Simulation summary

When triclinic PbBiO5P in P-1 is calculated with r²SCAN, the vibrational entropy S_vib at T = 50 K is 30.4 J/(mol K), the vibrational entropy S_vib at T = 100 K is 75.2 J/(mol K), the vibrational entropy S_vib at T = 200 K is 146.4 J/(mol K), the vibrational entropy S_vib at T = 298 K is 200.8 J/(mol K), the vibrational entropy S_vib at T = 600 K is 316.8 J/(mol K) and the vibrational entropy S_vib at T = 1000 K is 412.0 J/(mol K).
When monoclinic Ag5Hg2In5S12O48 in P2/m is calculated with a learned potential, harmonic, on a structure that the potential relaxed and DFT didn't, the MLIP ratio of the top to the bottom of the first phonon gap (1 if gapless) is 1.23, the E_ZP (ML potential) is 89.4 meV per atom and the vibrational entropy at 298 K from a machine-learning potential is 1526 J/(mol K).
When Ta5NbAs2P4 in P1 is calculated with PBEsol+DMFT, the Sommerfeld coefficient γ is 0.65 mJ/(mol K²).
We ran r²SCAN on Cu3Sn with 6 of 30 Cu atoms replaced by Pd and found that its volume change relative to the constituent elements is -9.72 %, its enthalpy of formation is -0.127 eV/atom and its formation energy relative to competing phases is 0.056 eV/atom.
We ran r2SCAN+rVV10 on Pr2Co2I in P63/mmc and found that its energy above hull (E_hull) is 0.0 meV per atom, its DOS at E_F is 0.55 per eV per atom, its bare Sommerfeld coefficient is 6.55 mJ/(mol K²), its ρ is 6.95 g/cc, its M_tot (excl. 4f) is 2.58 μB per formula unit and its formation energy with SOC is -0.571 eV per atom.
When tetragonal MnNb3Ta4 in P4/mmm is calculated with r²SCAN, the energy above hull (E_hull) is 58 meV per atom, the energy of cohesion is 6.77 eV per atom, the DOS at E_F is 1.04 per eV per atom, the bare Sommerfeld coefficient is 19.68 mJ/(mol K²), the ρ is 12.88 g/cc and the formation energy with SOC is 0.014 eV per atom.
When amorphous As33Ag17S50 is calculated with r2SCAN+rVV10 (remark: a learned potential made the glass), the vibrational entropy at 300 K is 4.44 k_B per atom and the zero-point energy per atom is 33.1 meV per atom.
We ran r²SCAN on Y5CoZn4 in P4/mmm and found that its energy above hull (E_hull) is 0.0 meV per atom, its energy of cohesion is 3.46 eV per atom, its DOS at E_F is 0.74 per eV per atom, its bare Sommerfeld coefficient is 17.5 mJ/(mol K²) and its ρ is 5.76 g/cc.
When orthorhombic Ni3Y2B6 in Cmmm is calculated with r²SCAN, the energy above hull (E_hull) is 8 meV per atom, the energy of cohesion is 6.00 eV per atom, the DOS at E_F is 0.32 per eV per atom, the bare Sommerfeld coefficient is 8.2 mJ/(mol K²) and the ρ is 6.03 g/cc.
We ran a learned potential, harmonic, on a structure that the potential relaxed and DFT didn't on orthorhombic Au2BaSiSe4 in C222_1 and found that its MLIP ratio of the top to the bottom of the first phonon gap (1 if gapless) is 1.05, its E_ZP (ML potential) is 28.2 meV per atom and its vibrational entropy at 298 K from a machine-learning potential is 329.6 J/(mol K).
We ran r²SCAN on Eu-123 (Cu3EuBa2O7) and found that its energy above hull (E_hull) is 1 meV per atom, its energy of cohesion is 4.84 eV per atom, its DOS at E_F is 0.23 per eV per atom, its bare Sommerfeld coefficient is 6.9 mJ/(mol K²) and its ρ is 6.95 g/cc.
When orthorhombic NiZr2Sb in Amm2 is calculated with PBEsol+DMFT, the Sommerfeld coefficient γ is 9.224 mJ/(mol K²).
We ran r²SCAN on Zr6AlTe2 in P-62m and found that its heat capacity C_v at 50 K is 73.8 J/(mol K), its heat capacity C_v at 100 K is 151.2 J/(mol K), its heat capacity C_v at 200 K is 198.9 J/(mol K), its heat capacity C_v at 298 K is 211.5 J/(mol K), its heat capacity C_v at 600 K is 221.4 J/(mol K) and its heat capacity C_v at 1000 K is 223.2 J/(mol K).
We ran r²SCAN on monoclinic IrLa4Ge2 in C2/m and found that its energy above hull (E_hull) is 66 meV per atom, its energy of cohesion is 5.21 eV per atom, its DOS at E_F is 0.85 per eV per atom, its bare Sommerfeld coefficient is 14.00 mJ/(mol K²), its ρ is 7.52 g/cc and its formation energy with SOC is -0.829 eV per atom.
We ran r²SCAN on orthorhombic Al2Zn9La3 in Immm and found that its energy above hull (E_hull) is 56 meV per atom, its energy of cohesion is 2.67 eV per atom, its DOS at E_F is 0.51 per eV per atom, its bare Sommerfeld coefficient is 16.8 mJ/(mol K²) and its ρ is 6.44 g/cc.
When melt-quenched amorphous Ge45Se55 is calculated with r2SCAN+rVV10 (remark: a learned potential made the glass), the vibrational entropy at 300 K is 4.83 k_B per atom and the zero-point energy per atom is 26.6 meV per atom.
We ran r²SCAN on hexagonal Al3ZrSc5 in P6_3/mcm and found that its energy above hull (E_hull) is 9 meV per atom, its energy of cohesion is 4.44 eV per atom, its DOS at E_F is 0.83 per eV per atom, its bare Sommerfeld coefficient is 17.73 mJ/(mol K²) and its ρ is 3.46 g/cc.
We ran r²SCAN on monoclinic IrRu5V2 in Cm and found that its energy above hull (E_hull) is 17 meV per atom, its energy of cohesion is 6.23 eV per atom, its DOS at E_F is 0.83 per eV per atom, its bare Sommerfeld coefficient is 15.60 mJ/(mol K²), its ρ is 12.3 g/cc and its formation energy with SOC is -0.239 eV per atom.
We ran r²SCAN on orthorhombic CoHf2Sc in Pnma and found that its energy above hull (E_hull) is 86 meV per atom, its energy of cohesion is 5.49 eV per atom, its DOS at E_F is 0.87 per eV per atom, its bare Sommerfeld coefficient is 8.16 mJ/(mol K²), its ρ is 9.78 g/cc and its formation energy with SOC is -0.128 eV per atom.
When tetragonal AlAg3Pd4 in I4/mmm is calculated with r²SCAN, the energy above hull (E_hull) is 37 meV per atom, the energy of cohesion is 3.90 eV per atom, the DOS at E_F is 0.25 per eV per atom, the bare Sommerfeld coefficient is 4.72 mJ/(mol K²) and the ρ is 10.36 g/cc.
When monoclinic Zn8AuAg2 in C2/m is calculated with r²SCAN, the energy above hull (E_hull) is 102 meV per atom, the energy of cohesion is 1.89 eV per atom, the DOS at E_F is 0.24 per eV per atom, the bare Sommerfeld coefficient is 6.3 mJ/(mol K²), the ρ is 8.76 g/cc and the formation energy with SOC is 0.005 eV per atom.
When Tm3Ni7B2 in P63/mmc is calculated with r²SCAN, the energy above hull (E_hull) is 0.0 meV per atom, the DOS at E_F is 0.46 per eV per atom, the bare Sommerfeld coefficient is 12.8 mJ/(mol K²) and the ρ is 10.27 g/cc.
We ran r2SCAN with the coupling to phonons on NbB2 in I41/amd (spin-orbit: if heavy) and found that its linear specific heat coefficient γ_el (r2SCAN, incl. any SOC correction) is 3.91 mJ/(mol K²). Experimentally, NbB2 (P6/mmm) has a Sommerfeld coefficient of 2.361 mJ/(mol K²).
When tetragonal SnNb2Ti in P4_2/mmc is calculated with PBEsol+DMFT, the Sommerfeld coefficient γ is 20.688 mJ/(mol K²).
We ran r²SCAN on monoclinic AuFeO in Cm and found that its energy above hull (E_hull) is 202 meV per atom, its energy of cohesion is 4.40 eV per atom, its DOS at E_F is 0.50 per eV per atom, its bare Sommerfeld coefficient is 3.54 mJ/(mol K²), its ρ is 10.54 g/cc and its formation energy with SOC is -0.750 eV per atom.
When Ti3AlN4 in Pm-3m is calculated with PET-OMAD-S (machine-learned potential), the average linear thermal expansion coefficient at 300 K is 2.825 ppm/K, the Grüneisen parameter at 300 K is 0.738, the C_P(T = 300 K) is 143.92 J/(mol K) and the absolute entropy at 298.15 K is 112.64 J/(mol K).
We ran PBEsol+DMFT on Mn2Ga2AlIn in Pmm2 (Pmm2 order with 0% unlike pairs) and found that its Sommerfeld coefficient γ is 72.90 mJ/(mol K²).
When shandite-type Sn2Co3S2 is calculated with r²SCAN, the energy above hull (E_hull) is 20 meV per atom, the energy of cohesion is 4.09 eV per atom, the DOS at E_F is 0.25 per eV per atom, the bare Sommerfeld coefficient is 4.13 mJ/(mol K²), the ρ is 7.36 g/cc and the formation energy with SOC is -0.284 eV per atom. Measurements on Sn2Co3S2 (R-3m) find a Sommerfeld coefficient of 10.99 mJ/(mol K²) (at low temperatures, from the heat capacity, on a single crystal) and a density of 7.29 g/cm³ (rhombohedral, 123 K, calculated from X-ray cell).
When monoclinic ZrTe2 in C2/m is calculated with r2SCAN+rVV10, the energy above hull (E_hull) is 75 meV per atom, the energy of cohesion is 4.65 eV per atom, the DOS at E_F is 0.28 per eV per atom, the bare Sommerfeld coefficient is 1.98 mJ/(mol K²), the ρ is 7.19 g/cc and the formation energy with SOC is -0.977 eV per atom. Measurements on ZrTe2 (P-3m1) find a cohesive energy of 4.58 eV per atom (heats of formation), a density of 6.38 g/cm³ and a formation enthalpy of -294.1 kJ/mol (powder, 298.15 K, fluorine combustion calorimetry).
When orthorhombic TiOF2 in C222_1 is calculated with r2SCAN+rVV10, the heat capacity C_v at 50 K is 10.0 J/(mol K), the heat capacity C_v at 100 K is 31.2 J/(mol K), the heat capacity C_v at 200 K is 62.4 J/(mol K), the heat capacity C_v at 298 K is 77.6 J/(mol K), the heat capacity C_v at 600 K is 92.8 J/(mol K) and the heat capacity C_v at 1000 K is 97.2 J/(mol K).
When monoclinic Sn2Au3Co3 in Pm (+2% uniaxial strain along [010]) is calculated with PBEsol+DMFT, the Sommerfeld coefficient γ is 43.752 mJ/(mol K²).
When orthorhombic VCeSb3 in Pbcm is calculated with r2SCAN+rVV10, the energy above hull (E_hull) is 0.0 meV per atom, the energy of cohesion is 4.22 eV per atom, the DOS at E_F is 0.51 per eV per atom, the bare Sommerfeld coefficient is 5.95 mJ/(mol K²), the ρ is 7.35 g/cc and the formation energy with SOC is -0.684 eV per atom.